Calculated properties

We ran DFT (r2SCAN) on TaWNb2 (Fm-3m) and found that its atomic volume is 17.3 Å^3/atom. We ran Boltzmann equation in r2SCAN, with Mg's mass set to 97.2 on β-MgH2 (Pa-3) (temperature: 300, mass of: Mg, mass: 97.2) and found that its off-diagonal share of the phonon thermal conductivity at 300 K from r2SCAN Boltzmann transport with one atomic species assigned a different mass is 4 %, its four-phonon contribution to the total scattering rate of heat-carrying phonons at 300 K with one element's mass modified (BTE, r2SCAN) is 3 %, its κ-weighted median phonon MFP at 300 K with mass substitution on one element (Boltzmann transport, r2SCAN meta-GGA) is 15.0 nm, its BTE-calculated LTC along the a axis at 300 K using r2SCAN with one element assigned a different mass is 6.91 W/m-K, its b-direction κph at 300 K from the Peierls–Boltzmann equation at the r²SCAN level, with one element assigned a different atomic mass is 6.91 W/m-K and its phonon thermal conductivity in the c direction at 300 K from the BTE with r2SCAN force constants and one element assigned a different mass is 6.91 W/m-K. We ran r2SCAN+rVV10 on BaCaNH (P63mc) and found that its calculated bandgap is 2.32 eV. When rhombohedral LaAlO3 (R-3c) is calculated with PET-OMAD-S (machine-learned potential), the average κL at 300 K is 5.975 W/m-K, the lattice thermal conductivity perpendicular to the c axis at 300 K is 5.709 W/m-K, the c-axis κ_lat at 300 K is 6.508 W/m-K and the directionally averaged lattice thermal conductivity at 300 K without isotope scattering is 5.980 W/m-K. In the lab, it shows a thermal conductivity of 11.5 W/(m K) (295 K, dc heated bar) and a thermal conductivity of 0.32 W/(cm K) (single crystal, substrate at superconducting YBCO bolometer operating temperature). When ordered MnSe0.4S0.6 (R3m) is calculated with r2SCAN+rVV10, the maximum atomic magnetic moment μ_max is 4.15 μB, the μ_0M_s is 0.00 T and the energy of the lowest non-ferromagnetic order relative to the ferromagnetic state is -179 meV per magnetic atom. When magnesite (MgCO3) (R-3c) is calculated with r2SCAN0, the calculated minimum direct band gap is 9.05 eV, the crystallographic density Dx is 3.07 g/cm3 and the energy relative to competing phases is -162 meV per atom. In experiments on it, the density is 3 g/cm³ (magnesite, 288 to 293 K). We ran r2SCAN+rVV10 on Hg3Au2S4 (P-1) and found that its magnetic moment per atom is 0.00 Bohr magnetons per atom. We ran HSE06, of the electrons alone, at long wavelengths on Li4(CN2)F2 (Pmna) and found that its optical birefringence is 0.112 and its refractive index (RI) is 1.514. When SbAsO4 (P21/m) is calculated with r2SCAN+D3, the crystallographic density Dx is 4.89 g/cm3 and the energy relative to competing phases is 27 meV per atom. We ran DFT (r2SCAN) on Ca2Ge (Fm-3m) and found that its formation enthalpy is -0.72 eV atom⁻¹. We ran LAK on a 2D form of PdSeO3 (P2_1/m) (1L) and found that its E_vac − E_VBM is 5.50 eV. We ran r2SCAN+rVV10 on GaAlSe3 (Cc) and found that its electron effective mass for density of states calculations is 0.59 m_e, its effective electron mass mn* in the direction of lowest mass is 0.20 m_e, its m*e along the heaviest axis is 0.53 m_e, its vertical energy gap from the conduction band edge to the next band up is 0.68 eV, its density of states effective mass of holes mdh is 3.02 m_e and its hole effective mass in the lightest direction is 0.46 m_e. When CdGeN2 (R-3m) is calculated with PET-MAD-S 1.6+D3(BJ) (machine-learned potential), the atomic volume is 10.8 Å^3/atom. We ran PBE+D3(BJ) on CsCaH3 (Pm-3m) (remark: doubtful) and found that its harmonic mean of the directional hole effective masses is 0.876 m_e. When ordered Ta0.25Nb0.75 (P4/mmm) (in the unit cell of TaMo3) is calculated with DFT (PBEsol), the electronic density of states near the Fermi level (within about 0.2 eV) is 1.294 states/eV per atom, the average Fermi velocity is 5.230 10⁵ m/s, the direction-averaged Drude plasma frequency is 9.568 eV, the intraband plasma frequency ωp (E ∥ ab) is 9.561 eV, the Drude plasma energy ħω_p along the c axis is 9.584 eV and the direction-averaged resistivity scaling figure of merit (ρ0λ) is 3.872 10⁻¹⁶ Ω m². When Rb2AlBiH2 (Imm2) is calculated with DFT (r2SCAN), the magnetic moment per atom is 0.00 Bohr magnetons per atom. When Er3Pt2 (P-3m1) (compare: mixture) is calculated with LDA against the same mixture, the LDA decomposition energy (compound minus competing-phase mixture) is 34 meV per atom. We ran the Bethe-Salpeter equation (on r2SCAN's bands) on Cs5Au2Cl3 (P2/m) and found that its S1 exciton binding energy (BSE) is 0.644 eV, its energy of the first non-dark singlet exciton relative to the lowest singlet is 31 meV and its exciton singlet–triplet splitting is 476.5 meV. When CrZnAsSe (P3m1) is calculated with DFT (r2SCAN), the magnetic moment per atom is 0.76 Bohr magnetons per atom. We ran r2SCAN+rVV10 on RbB2F7 (Imm2) and found that its min. optical phonon freq. (Γ point) is -36 cm^-1 and its highest Γ-point phonon frequency including LO–TO splitting is 1302 cm^-1. We ran DFT (r2SCAN) on LaYP2 (R-3m) and found that its crystallographic density Dx is 4.74 g/cm3 and its Fermi-level density of states is 0.05 per eV per atom. When Li3SrAg2 (P6/mmm) is calculated with DFT (r2SCAN), the crystallographic density Dx is 4.07 g/cm3, the energy relative to competing phases is 12 meV per atom, the cohesive energy (E_coh) is 2.21 eV atom⁻¹ and the Fermi-level density of states is 0.41 per eV per atom. When GaAl2P3 (I-4m2) is calculated with DFT (PBEsol), the bulk elastic modulus is 86 GPa. We ran DFT (r2SCAN) on ZrW2 (Fd-3m) and found that its intrinsic resistivity at 300 K is 11.5 micro-ohm cm. We ran r2SCAN+rVV10 on CsPa2S6 (P4/mmm) and found that its minimum principal-axis plasma energy ħω_p,min is 2.30 eV, its solar absorptance of a flat surface is 75 %, its Q_LSP (−ε′/ε″) at 633 nm is 0.00, its optical reflectivity at a wavelength of 633 nm is 28 %, its daylight transmittance at a film thickness of 200 nm is 1 % and its polarised reflectance contrast ΔR at 633 nm is 0 points. We ran r2SCAN+rVV10 on ZnGaON (P3m1) and found that its formation enthalpy is -1.20 eV atom⁻¹. When rock-salt VN is calculated with DFT (PBE), the magnetic moment per atom is 0.00 Bohr magnetons per atom. When Li4Pb7 (Immm) is calculated with r2SCAN+rVV10, the magnetic moment per atom is 0.00 Bohr magnetons per atom. When NbPtSi (Pnma) is calculated with PBEsol, Reuss's bound at 300 K, the bulk modulus in the Reuss approximation at 300 K calculated with the PBEsol functional is 225.7 GPa. When LuTaON2 (Pnma) is calculated with DFT (r2SCAN), the atomic volume is 11.9 Å^3/atom. When Al3BAs4 (P-43m) is calculated with DFT (PBEsol), the crystallographic density Dx is 3.981 g/cm3, the average nearest-neighbor distance ⟨dNN⟩ is 2.262 Å, the length of lattice vector a is 5.466 Å, the mean interatomic distance between aluminum and its 4 nearest neighbouring atoms is 2.447 Å and the mean interatomic distance between boron and its 4 nearest neighbouring atoms is 2.150 Å. We ran GW (G0W0 from PBE) on rock-salt MgS (Fm-3m) (+1.5% shear strain between [110] and [001]) and found that its calculated direct band gap is 5.152 eV.